| compound | symmetry | case | functional | remark | result | measured |
|---|---|---|---|---|---|---|
| BaSb2Xe5F22(010) surface | Fmmm | F-terminated, with 4 F beneath, from the bulk band edges | HSE06 | - | surface ionization energy 10.6 eV | - |
| Rb2KNF6 | Fm-3m | - | r²SCAN | - | formation energy -1.7 eV/atom | - |
| TeSe | P1 | - | r²SCAN and r²SCAN+rVV10 | - | largest Pockels coefficient 17.7 pm/V; largest n3r 1099 pm/V; largest n3r over the permittivity along the field 47.4 pm/V | - |
| Ni7Si8 | P2/m | (100) surface, ending in Ni over Ni and Si and, on the other side, ending in Ni over Si | r²SCAN | - | mean surface energy 1.97 J/m²; mean tensile surface stress averaged over directions 0.6 N/m | - |
| Sc9In2Al | P4/mmm | - | r²SCAN | metallic, and in good metals electrons carry most of the heat | bulk over shear modulus 1.50; longitudinal sound speed 5.57 km/s; transverse sound speed 3.31 km/s; mean sound speed 3.66 km/s; Debye temperature 385 K; minimum lattice thermal conductivity 0.84 W/(m K) | - |
| Mn24Ru5 | C2 | - | r²SCAN | - | nearest neighbours (Mn–Mn) 2.29 Å; nearest neighbours (Mn–Ru) 2.60 Å | - |
| PtCo4Ni3 | Pmm2 | biaxial ε∥ = +1%, (010) plane | HSE06 | - | calculated band gap 0.0 eV | - |
| C9H8N2O6 | P-1 | - | HSE06 | - | calculated least direct gap 3.08 eV; calculated band gap with spin-orbit coupling 2.99 eV | - |
| Zn3InAlSe6 | R3 | biaxial ε∥ = -1.5%, (0001) plane | HSE06 | - | strain normal to the (0001) plane 0.557 % | - |
| MnTiO3 | P-1 | - | r²SCAN+U | - | mean field temperature 97 K; Curie Weiss temperature -83 K; magnon bandwidth 11 meV | MnTiO3 (I, R-3): Curie-Weiss temperature -219 K (magnetic susceptibility); MnTiO3 (R-3): highest magnon energy 10.7 meV (at 2 K, by inelastic neutron scattering) |
| ζ-CoZn13 | - | - | r²SCAN | - | elastic constant (C46) -2.3 GPa | - |
| BaSn2 | P-3m1 | - | r²SCAN | - | bulk modulus 37 GPa | - |